Computed values

We ran PET-OMat-S (machine-learned potential) on Hf₃Ni₃Ge₂Si (space group P6̄2m) and found that its average volume per atom is 15 A^3/atom.
We ran DFT-LDA on MoPt2 (space group I4/mmm) and found that its average volume per atom is 15 A^3/atom. Measurements on MoPt2 (Immm) find a volume of 15.06 Å³/atom (diffraction).
We ran BEEF-vdW on Pb₄Bi (space group P3̄m1) and found that its average volume per atom is 33 A^3/atom.
We ran r²SCAN on Hf₂MnPt₉ (space group P4/mmm) and found that its average volume per atom is 16 A^3/atom.
When Mg₄Pt (space group Pbam) is calculated with r²SCAN, the average volume per atom is 21 A^3/atom.
We ran r²SCAN on NaSr₃SiS₃ (space group P4̄2m) and found that its average volume per atom is 27 A^3/atom.
We ran r2SCAN+rVV10 on Cs₂NbI₄Br₂ (space group I4/mmm) and found that its average volume per atom is 40 A^3/atom.
We ran SevenNet-0 (machine-learned potential) on NaHf₂Cl₆ (space group P3̄1m) and found that its average volume per atom is 25 A^3/atom.
When Nb₆Cr₇ (space group R3̄m) is calculated with r²SCAN, the average volume per atom is 15 A^3/atom.
We ran HSE on Al₃SbAs₂ (space group P3̄m1) and found that its average volume per atom is 20 A^3/atom.
When NH₄Li(NH₃)₄PNH₂S₃·NH₃ (space group P1̄) is calculated with r2SCAN+rVV10, the average volume per atom is 9 A^3/atom. Experimentally, it has a volume of 9.97 Å³/atom (diffraction).
We ran r²SCAN on MgRu₄Sn₆ (space group I4̄2m) and found that its average volume per atom is 21 A^3/atom.
When Al₄As₃Sb (space group P4̄m2) is calculated with r²SCAN, the average volume per atom is 24 A^3/atom.
When AlLu₂TaO₇ (space group Cmcm) is calculated with GGA-PBEsol, the average volume per atom is 12 A^3/atom.
We ran MACE-MPA-0 (machine-learned potential) on Cu2FeGeSe4 (space group Pmn21) (remark: not the ground state) and found that its average volume per atom is 22 A^3/atom.
When CS₂ (space group P3̄m1) is calculated with rVV10, the average volume per atom is 15 A^3/atom.
We ran r²SCAN on La6FeNi2 (space group P21/c) and found that its average volume per atom is 29 A^3/atom.
When Cs₂RhCl₂F₄ (space group I4/mmm) is calculated with r²SCAN, the average volume per atom is 23 A^3/atom.
When Bi₁₅Po₂O₁₆Cl₁₅ (space group P4mm) is calculated with HSE06+D3, the average volume per atom is 18 A^3/atom.
We ran r²SCAN on Ga₂Sc₂AlN₅ (space group R3m) (pressure: 6 GPa) and found that its average volume per atom is 10 A^3/atom.
When SrAg₄Ge₃ (space group P4/mmm) is calculated with MACE-MPA-0 (machine-learned potential), the average volume per atom is 22 A^3/atom.
We ran SOGGA on In₄GaP₄Sb (space group Imm2) and found that its average volume per atom is 26 A^3/atom.
When TaCo2 (space group Fd-3m) (at 6 GPa) is calculated with r²SCAN (remark: doubtful), the average volume per atom is 13 A^3/atom. In experiments on TaCo2 (Fd-3m) at ambient pressure, the volume is 12.59 Å³/atom (diffraction).
We ran SevenNet-0+D3(BJ) (machine-learned potential) on In₂Ga₂S₃Se (space group Cm) (under biaxial strain of +3% in the (100) plane) and found that its average volume per atom is 26 A^3/atom.